According to r2SCAN, BaSiH6 (#166) (remark: has imaginary modes; without LO-TO splitting) has a highest optical phonon frequency at Γ of 1909 cm⁻¹.
At the r2SCAN+rVV10 level, Cs3PaPu3Se8 (#166) shows an in-plane (ab) electron effective mass of 31 m₀.
At the r2SCAN+rVV10 level, Nd2PdSb4 (#115) (remark: another defect is cheaper) shows a formation energy E_f of the most favorable swap defect between two different elements of 1.98 eV.
At the r2SCAN+rVV10 and HSE06 level, protactinium tetrachloride (#141) shows an electronic dielectric constant of 3.75, an ionic dielectric constant of 7.69, a refractive index n of 1.94, a n_max − n_min of 0.135, a R (below E_g) of 0.102 and an optical polarizability of 15.0 Å³ per formula unit.
According to r2SCAN+rVV10 with HSE06 band edges, a N substitutional on S (N_{S}) in PdGeS3 (#12) (site 4i at 0.13 0 0.97) has a zero-phonon transition energy for electron capture by the q = 0 defect of 1.28 eV, a Franck-Condon shift d_FC for capture of an electron by a center of charge 0 of 0.35 eV, a mean phonon energy ħω for electron capture at q = 0 of 38 meV, a S (Huang–Rhys, lower bound) for e⁻ capture at q = 0 of 9.2, a classical activation energy for non-radiative electron capture by a centre of charge 0 of 0.62 eV and a peak emission energy E_em for electron capture at charge 0 (if radiative) of 0.93 eV.
According to r2SCAN, Pt8Al2Ge (C2/m) has a CIE L* of 80, a redness (a*) of 1, a b* (CIELAB color) of 4 and a chroma C* of 4.
At the r2SCAN+U+rVV10 level, MoF3 (R-3c) shows a density ρ of 4.69 g cm⁻³ and a decomposition energy ΔE_d (compound minus competing phases) of -287 meV per atom. When it is measured, the density is 4.64 g/cm³ (hexagonal, 298 K).
According to r2SCAN, SrNiGaGe2 (I-4m2) has an interband ε_2 at 3 eV of 10 and an interband ε_2 at 5 eV of 8.2.
According to DD-RSH-CAM, a F substitutional on O (F_{O}) in cubic cerium(IV) oxide (remark: further charges may be stable) has a ZPL (h⁺ capture at q = 0) of 3.34 eV, a Franck–Condon relaxation energy on hole trapping by the 0 charge state of 1.03 eV, an avg. phonon energy (h⁺ capture at q = 0) of 64 meV, a lower limit of the Huang-Rhys parameter for hole capture at q = 0 of 16.0, a classical NMP hole-capture barrier (initial charge state 0) of 1.30 eV and a PL peak position for radiative hole capture by the 0 charge state of 2.32 eV.
At the r2SCAN+U level, LiCrW2O8 (#15) (at 300 K) shows a median heat-carrier MFP of 34 nm, a median group velocity v_g of the heat carriers of 2.8 km/s and a median τ of heat-carrying phonons of 11 ps.
According to r2SCAN, ErNiSi3 (#65) has an atomic volume of 15.9 Å^3/atom. Experimentally, it has a volume of 16.12 Å³/atom (295 K, diffraction).
According to r2SCAN, Cd4ZnTe5 (#160) (remark: without LO-TO splitting) has a highest optical phonon frequency at Γ of 182 cm⁻¹.
According to r2SCAN, Ag2InBS4 (#82) has an incompressibility of 74 GPa.
According to r2SCAN, NiPd (#51) has a distance between the nearest nickel and palladium atoms of 2.57 Å.
According to r2SCAN+U, ordered inverse spinel manganese orthotitanate has an EFG tensor eigenvalue V_zz for Ti of -0.70 ×10²¹ V/m², a (V_xx − V_yy)/V_zz at the Ti site of 0.34, an abs(C_Q) for Ti of 4.15 MHz and a highest nuclear quadrupole resonance frequency of titanium of 0.879 MHz.
According to RPA@r2SCAN, SnB2O3F2 (#157) has an E_f of -2.51 eV atom⁻¹.
At the HSE06+D3 level, TlTeSe2 (P-1) shows a theoretical energy band gap of 0.00 eV.
At the HSE06+SOC level, BiCuSCl2 (#63) shows a thermopower S (undoped, a direction, 600 K) of -942 uV/K, a thermopower S (undoped, a direction, 900 K) of -669 uV/K, a Seebeck coefficient S_b of the undoped material at 600 K of 501 uV/K, a Seebeck coefficient S_b of the undoped material at 900 K of 289 uV/K and a thermoelectric power of the undoped crystal parallel to the c axis at 900 K of 254 uV/K.
At the r2SCAN level, the (010) face of potassium triniobate (#63) (terminated by K over 2 O) shows an isotropic surface stress f (tensile positive) of -0.7 N/m.
According to r2SCAN, LiNiH3 (#221) has an ω_p of 6.3 eV, a ⟨v_F²⟩^(1/2) of 0.85 ×10⁶ m/s, a spin-summed Fermi-level DOS of 0.14 per eV per atom, a dimensionless electron–phonon coupling (EPC) strength λ of 0.27, a λ_tr of 0.31 and an energy below which phonons contribute 50% of the transport coupling constant λ_tr of 91 meV.
According to HSE06, iron trifluoride (#221) has a theoretical minimum vertical gap between the valence and conduction bands of 5.58 eV.
According to r2SCAN+rVV10, PbZnO2 (#31) has a lead 6s occupation number per atom of 1.7, an occupied Pb 6s band centre relative to the VBM of -5.87 eV, a lead 6p occupation number per atom of 1.2, an occupied Pb 6p band centre relative to the VBM of -2.63 eV, a zinc 3d occupation number per atom of 9.9 and an occupied Zn 3d band centre relative to the VBM of -4.73 eV.
At the PBEsol level, D0a TiCu3 (-3% uniaxial strain along [010]) (remark: without LO-TO splitting) shows a highest optical phonon frequency at Γ of 279 cm⁻¹.
According to r2SCAN, La2Pd2SbP (#187) has an antimony 5s occupation number per atom of 1.4, an occupied Sb 5s band centre relative to E_F of -10.18 eV, an antimony 5p occupation number per atom of 3.7, an occupied Sb 5p band centre relative to E_F of -3.18 eV, a phosphorus 3p occupation number per atom of 3.8 and an occupied P 3p band centre relative to E_F of -3.44 eV.